Simulation summary

ScPd8Bi2 in Immm by r²SCAN -> optical dielectric constant (real part, 633 nm) -4.2, ε_2 at 633 nm 22
Si₄C₃Ge in P4̄3m, -3% isotropic strain within the (001) plane by r²SCAN (remark: doubtful) -> ρ_ab (phonon-limited, 300 K) 35.00 uOhm cm, 300 K lattice-scattering resistivity along c 40.10 uOhm cm, electron-phonon coupling constant λ 0.200, mean free path l_e of conduction electrons at 300 K 16.85 nm
Au₂In₃ in P6₃/mmc by r²SCAN -> bulk modulus B 77 GPa
ThAl in Cmcm by r²SCAN -> modulus of elasticity in shear 41.4 GPa, elastic modulus (E) 105 GPa, lateral contraction ratio ν 0.27, mass density 7.96 g cm⁻³, bulk modulus 74.3 GPa, elastic anisotropy index Aᵁ 0.91 [expt.: density = 8.111 g/cm³ (X-ray density)]
Ba₃Au₂Zn₂As₄ in P3̄m1, +1.5% [11̄00] uniaxial strain by GGA-PBEsol -> frequency of the lowest Γ-point optical mode (negative values denote imaginary frequencies) 31.80 cm⁻¹
Sr₂Zn₄Ge₃Si in P4̄m2 by r²SCAN -> CIELAB lightness L* 75, a* -1, CIELAB b* -7, CIELAB chroma C* 8
AgZnInSe3 in Cm, Sr on Ag's site by HSE -> (1+/0) level relative to the valence band maximum 0.94 eV, (1+/0) level's depth below the conduction band minimum 0.01 eV
FrLaO2 in P63/mmc by r2SCAN+D3(BJ)-ATM (remark: without LO-TO splitting) -> ω_max(Γ) 428 cm⁻¹
Cu3Si in P63/mmc by r²SCAN -> small-sphere absorption in water over the 400–700 nm range 17 μm²/μm³, small-sphere absorption in water over the 700–1350 nm range 6.5 μm²/μm³
CH2N6O2 in P-1 by r2SCAN+rVV10 -> m_e* at 3° from a 2.6 m_e, m_e* at 12° from b 33 m_e
Pb₂ZnTeO₆ in C2/m by HSE -> computed band gap 2.83 eV
6H-ZnS in P63mc, at 3 GPa by Stillinger-Weber (force field) -> V/N 19.2 Å^3/atom [expt.: ZnS (8-layer polytype, P63mc) at ambient pressure: volume = 19.71 Å³/atom (diffraction)]
YPd₅Al₂ (101) in I4/mmm, half a plane of Pd termination above Pd and Al by r²SCAN -> electron work function 4.42 eV
TiCuZn in P6̄2m by r²SCAN -> hyperbolic spectral bandwidth Δ(ħω) 0.00 eV, avg. Im ε_inter for λ from 800 to 2500 nm 41
KAgSc₂Br₈ in P2/m by r2SCAN+rVV10 shifted to the HSE06 gap -> long-wavelength refractive index 1.95, ε_∞ 3.82, index of refraction at 589 nm 2.03, zero-frequency electronic birefringence Δn(0) 0.147, birefringence (λ = 589 nm) 0.182, Abbe number V_d 17
RbNpV₂O₈ in C2/m by r2SCAN+U -> V/N 18.8 Å^3/atom
AgZn₂AlO₄ in I4̄2m by r²SCAN -> mass density 5.64 g cm⁻³, energy relative to competing phases 90 meV/atom
NiV₂S₆ in C2/m by r2SCAN+rVV10 -> intraband plasma frequency 2.15 eV, rms electron group velocity at E_F 4.03 ×10⁵ m/s, product of electrical resistivity ρ and carrier mean free path λ 46.5 ×10⁻¹⁶ Ω m², minimum plasma energy ħω_p 0.44 eV, max. plasma freq. 3.51 eV, product of bulk resistivity and mean free path (ρ_0λ) along the optimal axis 18.6 ×10⁻¹⁶ Ω m²
Ag12In3Au in Fmm2 by HSE -> V/N 18.4 Å^3/atom
fcc Ag, -2% [110] uniaxial strain by SCC-DFTB (tight binding) -> density of states within about 0.2 eV of the Fermi energy 0.336 states/eV per atom, average band velocity magnitude at E_F 11.70 10⁵ m/s, strain energy per atom 1.005 meV/atom, uniaxial stress σ (positive in tension) -0.986 GPa
C₃H₉Cl₂N₅ in P1̄ by r2SCAN+rVV10 -> V/N 10.3 Å^3/atom [expt.: volume = 10.61 Å³/atom (293 K, diffraction)]
tetragonal HfO₂(001) with a Ti₆O(0001) overlayer by r2SCAN+rVV10 with HSE06 band edges (remark: this method failed a lab check: a barrier's change between two metals on one substrate) -> E_c − E_F at the interface 1.10 eV, E_F − E_v at the interface 5.21 eV
LuMn₆Sn₆ in P6/mmm by r²SCAN -> density of states at the Fermi energy including spin-orbit interaction 0.51 per eV per atom
CoNiPt (101̄1) in P3₁12 by r²SCAN -> surface energy 2.23 J/m2
Pd₂Si (100) in P4/nmm, 9.3 Å thick by r2SCAN+rVV10 -> electron work function 4.73 eV [expt.: Pd2Si (P-62m): work function = 5.1 eV]
amorphous In₂O₃-doped ZnO (20.5 mol% In₂O₃) by r2SCAN+rVV10 (remark: a learned potential made the glass) -> harmonic vibrational heat capacity per unit mass at 500 K 0.493 kJ/(kg K), harmonic vibrational heat capacity per unit mass at 600 K 0.505 kJ/(kg K)
MnAuAg in I4mm, (110) surface, 11.7 Å film by r²SCAN -> electron work function 4.47 eV
Li₄Zn₂InSbS₈ in P222 by HSE -> computed band gap 2.71 eV
BeCdGe₂As₄ (001) in I4̄, half a plane of As termination above BeGe, from the bulk band edges by r²SCAN -> conduction band minimum below the vacuum level 4.64 eV
FeRu₅Ga₆ in Immm by r²SCAN -> occupation n_3d per Fe atom 6.5, mean energy of the filled iron 3d states measured from the Fermi level -3.42 eV, occupation n_4d per Ru atom 7.5, mean energy of the filled ruthenium 4d states measured from the Fermi level -2.27 eV, occupation n_4s per Ga atom 1.0, mean energy of the filled gallium 4s states measured from the Fermi level -7.67 eV
VCrFeSi in F-43m, (110) surface, 6.0 Å film by PBEsol+DMFT -> largest screened d-shell local moment in the paramagnetic phase 2.557 μ_B, maximum instantaneous local moment of a d shell 3.073 μ_B
Cu₃ScO₃ in C222₁ by r2SCAN+rVV10 -> mass density 5.54 g cm⁻³, energy relative to competing phases 76 meV/atom, atomisation energy per atom 5.26 eV atom⁻¹